Li<sub>2</sub>MgPb [Fm-3m]
functional: DFT (LDA)
mean atomic volume: 18.6 Å^3/atom
observed: volume 19.49 Å³/atom (diffraction)

AgBaO2 [P4/mmm]
functional: r2SCAN+rVV10
mean atomic volume: 16.5 Å^3/atom

3C-SiC [F-43m], +0.8% uniaxial strain along [110]
functional: rSCAN
mean atomic volume: 10.3 Å^3/atom
observed: unstrained SiC (F-43m): volume 10.35 Å³/atom (diffraction)

CaCo<sub>2</sub>Ni<sub>3</sub>P<sub>3</sub> [Cmcm], spin-unpolarized
functional: DFT (r2SCAN)
mean atomic volume: 12.8 Å^3/atom

Ga<sub>2</sub>ScInN<sub>4</sub> [P4mm]
functional: DFT (r2SCAN)
mean atomic volume: 10.9 Å^3/atom

La<sub>2</sub>Ru<sub>2</sub>Ag [I4/mmm]
functional: DFT-PBE
mean atomic volume: 24.9 Å^3/atom

Na<sub>2</sub>FeO<sub>3</sub> [Cmc2<sub>1</sub>]
functional: DFT (r2SCAN)
mean atomic volume: 13.6 Å^3/atom

DyNiAl [P-62m]
functional: DFT (r2SCAN)
mean atomic volume: 17.8 Å^3/atom

YbAl<sub>2</sub>C<sub>2</sub> [P-3m1]
functional: DFT (r2SCAN)
mean atomic volume: 12.6 Å^3/atom

delafossite copper gallium oxide
functional: DFT (LDA)
mean atomic volume: 10.6 Å^3/atom
observed: volume 11.32 Å³/atom (diffraction)

CsNaTe [P4/nmm]
functional: rev-vdW-DF2
mean atomic volume: 39.7 Å^3/atom

lanthanum copper oxysulfide [P4/nmm]
functional: DFT-PBE
mean atomic volume: 17.1 Å^3/atom
observed: volume 17.00 Å³/atom (diffraction)

K2(NO2)I [Cm]
functional: DFT (r2SCAN)
mean atomic volume: 27.0 Å^3/atom

SrC<sub>2</sub>O<sub>5</sub> [C2]
functional: hybrid DFT (HSE06)
mean atomic volume: 14.0 Å^3/atom

VRuAs [F-43m]
functional: DFT (r2SCAN)
mean atomic volume: 15.8 Å^3/atom

BaCu<sub>2</sub>Se<sub>2</sub> [I4/mmm], -1.5% biaxial strain parallel to (001)
functional: DFT-PBEsol
mean atomic volume: 20.3 Å^3/atom
observed: unstrained BaCu2Se2 (I4/mmm): volume 21.52 Å³/atom (diffraction)